Computed values

compound; symmetry; system; measured; functional; result
vanadium ditelluride (VTe2); C2/m, #12; -; -; r2SCAN+rVV10; "ΔE_hull 85 meV/atom; cohesive energy 3.78 eV/atom; N(EF) 0.47 per eV per atom; bare Sommerfeld coefficient 3.36 mJ/(mol K²); D_calc 6.56 g/cm^3; formation energy E_f calculated with spin–orbit coupling (SOC) -0.460 eV/atom"
C; Fd-3m; -; linear thermal expansion coefficient 1 10⁻⁶/K (293 K, selected literature value), Grüneisen parameter 1.1 (diamond, 298 K, from expansion), heat capacity 6.03 J/(mol K) (diamond, 293 K, CVD diamond), standard entropy 0.58 cal/(mol K) (diamond, 298 K, specific heat measurements); r2SCAN; "linear CTE α_avg (300 K) 1.035 ×10⁻⁶ K⁻¹; Grüneisen constant γ at 300 K 0.781; isobaric heat capacity at 300 K 6.110 J/(mol K); entropy at 298.15 K 2.239 J/(mol K)"
alpha-cristobalite silicon dioxide (SiO2); -; -; standard entropy 42.7 J/(mol K) (α-cristobalite, 298 K); r2SCAN, harmonic; "band-edge frequency ratio f_upper/f_lower of the first phononic bandgap calculated with r2SCAN (1 if no gap exists) 1.02; E_ZPE (r2SCAN) 105.2 meV/atom; vib. entropy (298 K, r2SCAN) 43.2 J/(mol K)"
Pt8V; -; film, in (110) orientation,, about 12 Å thick, with Au for the outermost Pt; -; PBEsol+DMFT; electronic specific-heat coefficient γ 20.502 mJ/(mol K²)
Al2Ir2FeMnHf2; P-4m2, #115; -; -; PBEsol+DMFT; electronic specific-heat coefficient γ 42.928 mJ/(mol K²)
Ba4AgAu3; Pm; -; -; r2SCAN; "ΔE_hull 0.0 meV/atom; cohesive energy 3.32 eV/atom; N(EF) 0.64 per eV per atom; bare Sommerfeld coefficient 12.08 mJ/(mol K²); D_calc 7.60 g/cm^3; formation energy E_f calculated with spin–orbit coupling (SOC) -0.655 eV/atom"
Al6RuNi5; Cmmm, #65; -; -; r2SCAN; "ΔE_hull 25 meV/atom; cohesive energy 4.94 eV/atom; N(EF) 0.44 per eV per atom; bare Sommerfeld coefficient 12.5 mJ/(mol K²); D_calc 6.41 g/cm^3"
La4SiBiN; Cmcm, #63; -; -; r2SCAN+rVV10; "ΔE_hull 88 meV/atom; cohesive energy 5.20 eV/atom; N(EF) 0.53 per eV per atom; bare Sommerfeld coefficient 8.68 mJ/(mol K²); D_calc 6.62 g/cm^3; formation energy E_f calculated with spin–orbit coupling (SOC) -1.036 eV/atom"